Simulation summary

compound	symmetry	case	functional	remark	result	lab value
Li3Mn4O12Pa	Im-3, no. 204	-	r2SCAN+U	-	Curie temperature 37 K; mean field temperature 45 K; Curie Weiss temperature 45 K; magnon bandwidth 13 meV; spin wave stiffness 34 meV Å²; exchange stiffness 0.88 pJ/m	-
In2Ga2AsP2Sb	P2	+2% biaxial strain in the (100) plane, other dimensions held	optB88-vdW	-	calculated band gap 0.00 eV	-
Sr3Ni2Zn4	C2/m	-	r2SCAN	-	mean Bader basin volume (Sr) 20.9 Å³; mean Bader basin volume (Ni) 22.9 Å³; mean Bader basin volume (Zn) 24.4 Å³	-
Fd-3m LaRh2(100) on Cm AlGa3N4(010) [wurtzite (11-20)]	-	-	r2SCAN+rVV10	-	shortest distance across 2.14 Å; interface dipole -0.63 eV	-
FeLaO6RuSr	Pc, no. 7	-	r2SCAN	-	magnetic moment 0.00 μB per atom	-
In4Sc5Zr	P4/mmm, no. 123	-	r2SCAN	-	states at the Fermi level per eV per atom of its element (Sc 3d) 0.79; states at the Fermi level per eV per atom of its element (Zr 4d) 0.93; states at the Fermi level per eV per atom of its element (In 5s) 0.022; states at the Fermi level per eV per atom of its element (In 5p) 0.19	-
Cu2InS4V	Ama2, no. 40	-	r2SCAN	-	distance to the next valence band 0.01 eV	-
GaNi2Pd	P4/mmm, no. 123	+1.6% (110) biaxial strain, out-of-plane dimension fixed	PBEsol+DMFT	-	largest lasting moment of a d shell in the paramagnet 0.295 μB; largest instantaneous moment of a d shell 1.025 μB; mass enhancement of the quasiparticles 2.097	-
Bi5InSr2	I4/mmm, no. 139	I4/mmm before relaxation	r2SCAN+SOC	-	formation energy -0.49 eV per atom	-
AgCrF4(1 0 -1) surface	P2_1/c, no. 14	F termination above F and AgCr, from the bulk band edges	r2SCAN+U	-	surface electron affinity 4.58 eV	-
Ag2Ga2In	P6_3/mmc, no. 194	-	r2SCAN	-	nearest neighbours (Ag–Ga) 2.64 Å; nearest neighbours (Ag–In) 2.82 Å	-
CuMg3Pt2Y3	P-62m, no. 189	-	r2SCAN	-	field gradient Vzz (Y) 4.83 ×10²¹ V/m²; field gradient's asymmetry (Y) 0.47; field gradient Vzz (Mg) -0.33 ×10²¹ V/m²; field gradient's asymmetry (Mg) 0.37; quadrupole coupling size (Mg) 1.59 MHz; highest NQR line (Mg) 0.464 MHz	-
As4Ca2Ir3Rh	P-4m2, no. 115	-	r2SCAN	-	plasma frequency 3.62 eV; rms Fermi velocity 4.65 ×10⁵ m/s; resistivity times mean free path 19.2 ×10⁻¹⁶ Ω m²; lowest plasma frequency 1.53 eV; highest plasma frequency 4.30 eV; resistivity times mean free path along best axis 13.7 ×10⁻¹⁶ Ω m²	-
NaNd2O6Os	P2_1/c, no. 14	-	r2SCAN	4f levels left out; 4f moments left out	gap slope with pressure -12.4 meV/GPa; calculated gap slope with log volume 1.55 eV; calculated least direct gap slope with log volume 1.95 eV; log moment slope with log volume 0.08; hydrostatic bulk modulus 125 GPa	-
InKO6Se2	Pnma, no. 62	-	r2SCAN	-	rms displacement along one axis at 0 K (K) 0.059 Å; rms displacement along one axis at 0 K (In) 0.036 Å; rms displacement along one axis at 0 K (Se) 0.041 Å; rms displacement along one axis at 0 K (O) 0.065 Å	-
CdCl2-type cobalt chloride	-	-	BLYP	it relaxed far from the starting structure	lattice constant a 3.649 Å; lattice constant c 29.403 Å	a = 3.544 Å (CdCl2 type)
Fe5Si3	P63/mcm	-	r2SCAN+rVV10	-	volume 11.3 Å³ per atom	volume = 11.58 Å³/atom (diffraction)
CaSe4Y2	Imma, no. 74	-	r2SCAN+rVV10	-	volume 27.9 Å³ per atom	-
BaMg4Pd	Pmma	-	r2SCAN	-	shear modulus 16.5 GPa; Young's modulus 42.2 GPa; Poisson ratio 0.28; density 3.56 g/cm³; hydrostatic bulk modulus 31.5 GPa; universal anisotropy index 0.99	-
Pd2SeTe2	P2_1/m, no. 11	-	r2SCAN	-	resistivity times mean free path along worst axis 23.1 ×10⁻¹⁶ Ω m²	-
In4Ni8ScTi2Zr	I4/mmm, no. 139	using the ZrScTi2Ni8Al4 cell parameters	r2SCAN	-	density of states within about 0.4 eV of the Fermi level 0.630 states/eV per atom	-
AlCaSi	I4_1md, no. 109	-	r2SCAN	-	calculated band gap 0.00 eV	AlCaSi (phase not stated): band gap = 0 eV (a metal, no gap)
KScO2	R-3m	electrons	r2SCAN+SOC	-	Seebeck coefficient at 300 K (doping 1e+18 per cm³) -573 μV/K; Seebeck coefficient at 300 K (doping 1e+19 per cm³) -376 μV/K; Seebeck coefficient at 300 K (doping 1e+20 per cm³) -188 μV/K; Seebeck coefficient at 300 K (doping 1e+21 per cm³) -56 μV/K	-
AlCoPt	C2/m, no. 12	-	PBEsol	-	volume 12.9 Å³ per atom	-